- Ag4 Al1 Ir3 O32 S8 (space group C2/m): HSE06 volume per atom 13.1 Å3/atom
- Cu2 K3 O4 (space group Cmcm), at 600 K: r²SCAN lattice thermal conductivity 1.4 W/m-K, lattice thermal conductivity κ_l in the absence of isotopic disorder 1.4 W/m-K, lattice thermal conductivity κ_L for 100 nm grains 1.3 W/m-K, phonon thermal diffusivity 0.58 mm²/s, C_V per unit volume 2.40 MJ/(m³ K), C_v-weighted anharmonic phonon linewidth as % of frequency 6.9
- (101) Co1 Cu2 O2 Se2 Sr2 surface (space group I4/mmm), outermost layer CoO, subsurface Se, from the bulk band edges: r²SCAN E_vac − E_CBM 3.43 eV
- Mg3Sb2 (space group Fdd2), (011) surface: r²SCAN γ_surf 0.44 J/m^2
- Li7Fe5O12 (space group C2): HSE06 maximum magnitude of the atomic-sphere moment μ(Fe) 4.01 Bohr magnetons, maximum magnitude of the atomic-sphere moment μ(O) 0.30 Bohr magnetons
- ordered Hf0.5Ti0.5S2 (space group C2/m), at 300 K: r2SCAN+rVV10 lattice thermal conductivity 3.6 W/m-K, lattice thermal conductivity κ_l in the absence of isotopic disorder 3.6 W/m-K, lattice thermal conductivity κ_L for 100 nm grains 2.5 W/m-K, phonon thermal diffusivity 2.0 mm²/s, C_V per unit volume 1.78 MJ/(m³ K), C_v-weighted anharmonic phonon linewidth as % of frequency 7.2
- Ag1 F6 H1 Sr1 (space group P-1): r2SCAN shifted to the HSE06 gap static index of refraction (electronic only) 1.62, electronic part of the relative permittivity (ε_el) 2.64, refractive index at a wavelength of 589 nm 1.66, long-wavelength birefringence 0.311, 589 nm birefringence 0.354, Abbe number 25
- minium (Pb3O4), F_O, site 8h at 0.09 0.63 0: r2SCAN with HSE06 band edges unpaired electron count at charge +1 0.00, unpaired electron count at charge 0 1, unpaired electron count at charge -1 0.00
- As1 Br6 Rb1 Tl2 (space group R-3): r2SCAN+rVV10 effective mass of electrons in the (001) plane 1.5 m_0, effective electron mass in the c direction 1.1 m_0
- (11-1) monoclinic Ag2CO3 surface, outermost layer AgO, subsurface C: r²SCAN outward relaxation of surface Ag atoms relative to the slab center -0.03 Å, outward relaxation of surface O atoms relative to the slab center 0.05 Å
- a-B0.69N0.07H0.24 (2.274 g/cm3): r2SCAN+rVV10 (remark: a learned potential made the glass) elastic modulus 292.752 GPa, mean number of nearest neighbours 5.777, mean bond distance 1.752 Å, energy of formation from the elements 0.040 eV/atom, pressure P 11.650 GPa
- orthorhombic inverse perovskite Ca3GeO (space group Pnma), at 300 K: r²SCAN force from third-order IFCs as % of that from second-order IFCs at classical thermal displacements 15, percent of heat-carrying phonon scattering due to four-phonon processes 15, Wigner coherence term as a percentage of total κ_L 15
- Al2 Bi1 O8 Sb1 (space group Cmmm), at 600 K: r²SCAN median mean free path of heat-carrying phonons 27 nm, κ-weighted median phonon speed 3.6 km s⁻¹, median heat-carrier lifetime 6.6 ps
- C5 Si3 Ti1 W1 (space group P3m1): PET-OMat-S (machine-learned potential) lowest ω_opt(Γ) (< 0 if imaginary) 65.28 cm⁻¹
- Co1 Cu1 Ti2 (space group P4/mmm): r²SCAN L* value 73, colour parameter a* -1, color parameter b* -4, C* 4
- Mn0.75Sc0.25Pd (space group P4/mmm), random alloy: r²SCAN volume per atom 15.5 Å3/atom
- Cl7 Fr2 P1 (space group Fm-3m): r2SCAN+rVV10 energy above the convex hull 25 meV/atom, volumetric mass density 4.16 g/cc, E_form (SOC) -1.395 eV/atom
- cuspidine-type Pr4Ga2O9, Mg_Pr, site 4e at 0.17 0.62 0.57, in the growth that favours it most: r2SCAN with HSE06 band edges formation energy ΔE_f with the Fermi level at the center of the bandgap 1.39 eV
- Cr3 N2 (space group I4/mmm): r²SCAN saturation magnetization 0.48 T, spin polarization ratio at the Fermi level -26 %
- Hf3 Ir12 Sc1 (space group P4/mmm): r²SCAN ε_1 at 633 nm -0.33, imaginary part of the relative permittivity at 633 nm 24
- Li2 Se1 (space group I41md): r²SCAN volume per atom 18.6 Å3/atom; vs expt.: Li2 Se1 (Fm-3m): volume 18.05 Å³/atom (diffraction)
- Ba1 O5 Ti2 (space group C2): r²SCAN E_form -3.39 eV/atom
- Cs1 F6 K2 Tl3 (space group C2/m): r²SCAN electron effective mass for density of states calculations 2.0 m_0, effective density of states in the conduction band at 300 K 6.9e+19 cm^-3, ΔE to next CB 0.40 eV, effective mass of holes 3.4 m_0, valence band DOS mass 4.9 m_0, effective density of states in the valence band at 300 K 2.7e+20 cm^-3
- La6 Pd1 Sn2 (space group P-62m): r²SCAN (remark: metallic, and in good metals electrons carry most of the heat) B/G 2.35, longitudinal speed of sound 3.27 km s⁻¹, shear wave velocity 1.71 km s⁻¹, average sound velocity 1.91 km s⁻¹, T_Debye 178 K, minimum phonon thermal conductivity 0.37 W/m-K
- Be2 Mg1 S3 (space group Cc), conduction-band electrons: r2SCAN with spin–orbit coupling thermopower at 300 K for a doping level of 1e+18 cm⁻³ -380 uV/K, thermopower at 300 K for a doping level of 1e+19 cm⁻³ -191 uV/K, thermopower at 300 K for a doping level of 1e+20 cm⁻³ -62 uV/K
- F8 Mn2 Zr1 (space group C2/m): r2SCAN+U magnitude of C_Q(Zr) 30.4 MHz, highest nuclear quadrupole resonance frequency of zirconium 8.99 MHz
- (110) zinc-blende GaBi surface: RPBE γ_surf 0.23 J/m^2
- Mg4CdTe5 (space group P63/mmc): HSE06+D3 calculated E_g 1.06 eV
- Th3Al2C2 (space group I4/mmm): r²SCAN plasma energy ħω_p 2.56 eV, root-mean-square Fermi velocity 4.44 ×10⁵ m/s, bulk resistivity × electron mean free path 35.1 ×10⁻¹⁶ Ω m², minimum plasma energy ħω_p 2.12 eV, plasma frequency along the direction where it is highest 2.75 eV, resistivity–mean free path product along the best axis 31.2 ×10⁻¹⁶ Ω m²
- Bi3 Cl2 K1 O4 (space group Amm2): r²SCAN energy above the convex hull 9 meV/atom, atomization energy per atom 3.70 eV/atom, volumetric mass density 6.76 g/cc, E_form (SOC) -1.403 eV/atom
- Fe15 Pd1 (space group Pm-3m): r²SCAN unscreened free-electron (Drude) plasma energy 5.85 eV, energy of the lowest plasmon mode 8.93 eV, −ε_1/ε_2 at 633 nm 0.13, percentage of solar radiation absorbed by an opaque slab 38 %, luminous transmittance of a 10 nm thick film 25 %, average interband ε₂ between 800 and 2500 nm 23
- Fd-3m C(110) on F-43m GaSb(110): r2SCAN+rVV10 minimum distance across the interface d_min 1.98 Å